Simulation summary

Cd$_4$SSe$_3$ (space group P$\bar{4}$m2) by LDA (remark: doubtful: it includes the strain energy of another functional's geometry) => formation energy -0.57 eV per atom
Ba$_2$CeAcSe$_4$ (space group P2/m) by r2SCAN+rVV10 => formation energy -2.25 eV per atom
CaHf$_2$N$_2$ (space group R$\bar{3}$m) by r2SCAN => formation energy -1.41 eV per atom
Pt4NiPd3Si4 (space group I-42m) by PET-OMat-S (machine-learned potential) => formation energy -0.60 eV per atom
BaPdSi (space group P2$_1$/c) by r2SCAN => formation energy -0.76 eV per atom
In$_8$Bi$_2$AsP$_3$ (space group Pm) by vdW-DF2 => formation energy 0.00 eV per atom
KAg$_3$VSe$_4$ (space group P$\bar{4}$3m) by r2SCAN+rVV10 => formation energy -0.54 eV per atom
WMoN4 (space group P21) by r2SCAN => formation energy -0.25 eV per atom
TiGe$_2$C$_3$ (space group P6$_3$mc) by r2SCAN => formation energy 0.15 eV per atom
U4Ru7B6 (space group Im-3m) by r2SCAN => formation energy -0.31 eV per atom
NiAuF$_6$ (space group R$\bar{3}$) by r2SCAN+U => formation energy -1.51 eV per atom
Fe$_2$Ru$_5$Si (space group Pbam) by PBEsol (remark: not the ground state) => formation energy -0.08 eV per atom
YRu$_2$Cu$_3$ (space group P6/mmm) by rev-vdW-DF2 (remark: doubtful: it includes the strain energy of another functional's geometry) => formation energy 0.01 eV per atom
MoTaSe$_4$ (space group C2/m) by r2SCAN+rVV10 => formation energy -0.70 eV per atom
LaNi$_3$In$_6$ (space group Pmmn) by r2SCAN => formation energy -0.37 eV per atom
Fe$_7$Co$_4$Ga (space group Cmmm) by r2SCAN => formation energy -0.17 eV per atom
ZnTaO3 (space group P-1) by r2SCAN => formation energy -2.39 eV per atom
PbNpBr$_6$ (space group C2/m) by r2SCAN+rVV10 => formation energy -1.39 eV per atom
Au4GeBi2 (space group P21/m) by r2SCAN (remark: doubtful: it includes the strain energy of another functional's geometry) => formation energy 0.08 eV per atom
Ba2AuAt (space group R-3m) by r2SCAN+rVV10 => formation energy -1.11 eV per atom
Pb$_5$S$_2$SeTe$_2$ (space group Imm2) by HSE06 => formation energy -0.51 eV per atom
AuCrSe2 (space group R-3m) by r2SCAN => formation energy -0.56 eV per atom
LaYAl$_2$ (space group Amm2) by PBEsol => formation energy -0.35 eV per atom
Mo$_2$TiSiC$_4$ (space group P3m1) by optB86b-vdW => formation energy 0.16 eV per atom
SiP2O7 (space group P21), no spin by r2SCAN => formation energy -2.44 eV per atom
CrWB$_8$ (space group Pmn2$_1$), 2 + 2 superlattice by r2SCAN+rVV10 (remark: doubtful: it includes the strain energy of another functional's geometry) => formation energy -0.18 eV per atom
CsRb$_2$GeF$_7$ (space group P4/mbm) by r2SCAN => formation energy -2.99 eV per atom
LaSb$_2$Se (space group P4/nmm) by r2SCAN+rVV10 => formation energy -1.18 eV per atom
MgAl2O4 (space group I-42m) by r2SCAN => formation energy -3.06 eV per atom; vs measured: MgAl2O4 (spinel, Fd-3m): formation enthalpy = -552.6 kcal/mol, or -3.423 eV/atom (298.15 K, equilibrium)
Tl2U3O8(TeO3)2 (space group P-1) by r2SCAN => formation energy -2.35 eV per atom
Pd$_8$InSn$_2$ (space group C2/m) by HSE06 => formation energy -0.64 eV per atom
CdI2-type zirconium ditelluride by r2SCAN+D3(BJ) => formation energy -1.06 eV per atom; vs measured: formation enthalpy = -294.1 kJ/mol (powder, 298.15 K, fluorine combustion calorimetry)